First-principles data

| compound | space group | system | experiment | functional | remark | result |
|---|---|---|---|---|---|---|
| wurtzite-stannite Cu2ZnGeS4 | - | - | - | DFT (r2SCAN) | signs depend on the cell's orientation | SHG coefficient d33 51.8 pm/V; SHG coefficient d32 -12.7 pm/V; SHG coefficient d31 1.09 pm/V |
| zinc-blende GeSi | - | Ge-site Pt, in the growth that favours it most | - | r²SCAN with HSE06 band edges | - | formation energy (EF = Eg/2) 1.29 eV |
| defect chalcopyrite CoGa2S4 | - | - | - | DFT (r2SCAN) | - | average Bader charge of Co 0.95 e; average Bader charge of Ga 1.31 e; average Bader charge of S -0.89 e |
| Cd(NH3)4C2O4 | P-1, No. 2 | - | - | r²SCAN+rVV10 | - | incompressibility 17 GPa |
| L12 TiPd3 | - | -1% biaxial strain in the (001) plane | unstrained TiPd3 (Pm-3m): volume 13.94 Å³/atom (diffraction) | MEAM (force field) | - | average volume per atom 14.8 Å³ per atom |
| Ge1 La4 Si3 | Pmm2, No. 25 | -1.5% biaxial strain in the (001) plane | - | hybrid DFT (HSE06) | - | average volume per atom 25.4 Å³ per atom |
| Rh1 Sn1 Te4 | C2/m, No. 12 | tin-119 Mössbauer spectra | - | r²SCAN+rVV10 | - | Sn Mössbauer shift δ (w.r.t. CaSnO3 or SnO2) 2.04 mm/s; Mössbauer quadrupole splitting of tin 0.52 mm/s; electric field gradient Vzz at Sn -6.19 ×10²¹ V/m²; ηQ(Sn) 0.28 |
| BiTaF8 | P21/m | - | - | r²SCAN+rVV10 | - | shortest Ta–F bond length 1.85 Å; shortest Bi–F bond length 2.19 Å |
| O3 Ti1 Tl2 | Pnma, No. 62 | electrons as charge carriers | - | HSE06 with spin–orbit coupling | - | peak τ-scaled power factor σS²/τ at 300 K 6.1 ×10¹⁰ W/(m K² s); peak τ-scaled power factor σS²/τ at 600 K 19 ×10¹⁰ W/(m K² s); peak τ-scaled power factor σS²/τ at 900 K 34 ×10¹⁰ W/(m K² s) |
| In3 Sn3 Y10 | P-62m, No. 189 | - | - | DFT (r2SCAN) | - | average Bader charge of Y 1.37 e; average Bader charge of In -2.31 e; average Bader charge of Sn -2.26 e |
| Bi1 Mn1 Rb1 Te3 | P2_1/m, No. 11 | - | - | r²SCAN+rVV10 | - | electric field gradient Vzz at Rb -1.17 ×10²¹ V/m²; ηQ(Rb) 0.33; Rb quadrupolar coupling constant CQ (absolute value) 3.78 MHz; highest zero-field quadrupole resonance frequency of the Rb nuclei 1.92 MHz; electric field gradient Vzz at Bi -6.54 ×10²¹ V/m²; ηQ(Bi) 0.21 |
| Se2 Te1 | R-3m, No. 166 | Te-site Sn, in the growth that favours it most | - | r²SCAN+rVV10 with HSE06 band edges | further charges may be stable | formation energy (EF = Eg/2) 0.01 eV |
| K2Mn(SeO4)2·2H2O | P-1, No. 2 | - | - | r²SCAN+U | - | average volume per atom 12.8 Å³ per atom |
| SrAg2InGe | Imm2 | - | - | DFT (r2SCAN) | - | interband part of Im ε(ω) at a photon energy of 0.5 eV 15; interband part of Im ε(ω) at a photon energy of 0.75 eV 19; interband part of Im ε(ω) at a photon energy of 1 eV 13; interband part of Im ε(ω) at a photon energy of 1.25 eV 11; interband part of Im ε(ω) at a photon energy of 1.5 eV 15; interband part of Im ε(ω) at a photon energy of 2 eV 16 |
| Au1 Ga2 Ir1 Sr1 | P4/nmm, No. 129 | - | - | DFT (r2SCAN) | - | interband part of Im ε(ω) at a photon energy of 3 eV 6.6; interband part of Im ε(ω) at a photon energy of 5 eV 4.4 |
| Cl6 Li1 Ta1 | P-31m, No. 162 | - | - | r²SCAN+rVV10 | - | electric field gradient Vzz at Li 0.05 ×10²¹ V/m²; ηQ(Li) 0.00; Li quadrupolar coupling constant CQ (absolute value) 0.048 MHz; highest zero-field quadrupole resonance frequency of the Li nuclei 0.024 MHz; electric field gradient Vzz at Ta -3.25 ×10²¹ V/m²; ηQ(Ta) 0.00 |
| Li2Ti3O7 | P21/m | electrons | - | HSE06 with spin–orbit coupling | - | Seebeck coefficient S at T = 900 K and doping concentration 1e+18 cm⁻³ -786 μV/K; Seebeck coefficient S at T = 900 K and doping concentration 1e+19 cm⁻³ -587 μV/K; Seebeck coefficient S at T = 900 K and doping concentration 1e+20 cm⁻³ -390 μV/K; Seebeck coefficient S at T = 900 K and doping concentration 1e+21 cm⁻³ -197 μV/K |
| orthorhombic MgSiN2 | Pna2_1, No. 33 | -1.2% uniaxial strain along [100] | - | DFT-PBEsol | - | softest optical mode frequency at q = 0 (negative if unstable) 211.7 cm-1; ⟨ε∞⟩ 4.418; mean long-wavelength refractive index 2.102 |
| O'-form P2O5 | - | interstitial Cu | - | r²SCAN+rVV10 with HSE06 band edges | further charges may be stable | no. of unpaired electrons for defect charge +2 1; no. of unpaired electrons for defect charge +1 0.00; no. of unpaired electrons for defect charge -1 0.00 |
| Ca1 Se2 Sr1 | R-3m, No. 166 | - | - | r²SCAN+rVV10 and r²SCAN | - | frequency of the most intense IR-active phonon 170 cm-1; IR intensity of the most intense mode 608 km/mol; total integrated IR intensity 984 km/mol; ωLO,max 255 cm-1 |
| O1 Sb1 Y1 Zn1 | P4/nmm, No. 129 | - | - | DFT (r2SCAN) | - | energy above hull (E_hull) 13 meV per atom; cohesive energy 4.61 eV/atom; density 6.22 g/cc; formation energy with SOC -1.864 eV/atom |
| orthorhombic perovskite YScO3 | - | O-site N, site 8d at 0.19 0.57 0.69 | - | r²SCAN with HSE06 band edges | further charges may be stable | zero-phonon line for electron capture in charge state 0 4.24 eV; relaxation energy for electron capture in charge state 0 1.15 eV; ⟨ħω⟩ (e⁻ capture, initial q = 0) 56 meV; lower bound on the Huang–Rhys factor S for electron capture in charge state 0 20.4; Eem (radiative e⁻ capture, initial charge 0) 3.08 eV |
| Ag1 Ba4 Cu3 | Pmm2, No. 25 | - | - | DFT (r2SCAN) | - | electronic DOS at the Fermi energy 0.74 per eV per atom |
| Ce1 Ni1 Np1 O6 | P-31c, No. 163 | - | - | r²SCAN+U | - | calculated smallest valence-to-conduction band separation at the same k-point 1.69 eV; bandgap calculated with spin–orbit coupling (SOC) 1.48 eV |
| F7 Fe1 Zr1 | C2/m, No. 12 | - | - | r²SCAN+U+rVV10 | - | calculated smallest valence-to-conduction band separation at the same k-point 4.08 eV |
| Cu1 Ni1 | Pmmn, No. 59 | - | - | DFT (r2SCAN) | - | average Bader charge of Ni -0.04 e; average Bader charge of Cu 0.04 e |
| Ga1 Pt6 Ti1 | P4/mmm, No. 123 | - | - | DFT (r2SCAN) | - | incompressibility 246 GPa |
| Ta8Au | I4/mmm | - | - | DFT (r2SCAN) | - | CIE 1976 lightness 80; a* coordinate in CIELAB color space 0.00; b* 7; chroma in the CIE L*a*b* colour space 7 |
| Mo1 O6 Sr3 | R-3, No. 148 | Mo-site Mn | - | r²SCAN, against HSE06's band edges | - | donor ionization energy 3.03 eV; acceptor level position above Ev 1.36 eV; deepest defect transition level, from the nearer of the VBM and CBM 1.84 eV |
| Ca5VN5 | Pbcm | - | - | DFT (r2SCAN) | - | second-order elastic constant C44 58.1 GPa; second-order elastic constant C55 56.8 GPa; second-order elastic constant C66 39.8 GPa |
| C1 Cl4 Cu1 Ga1 O1 | P-1, No. 2 | - | - | r²SCAN+rVV10 | - | ⟨V_Bader⟩(Cu) 14.3 Å^3; ⟨V_Bader⟩(Ga) 10.9 Å^3; ⟨V_Bader⟩(C) 11.9 Å^3; ⟨V_Bader⟩(O) 18.8 Å^3; ⟨V_Bader⟩(Cl) 31.1 Å^3 |
| PdGa contact to Si(001) | - | - | - | DFT (r2SCAN) | - | interface energy 1.08 J m-2 |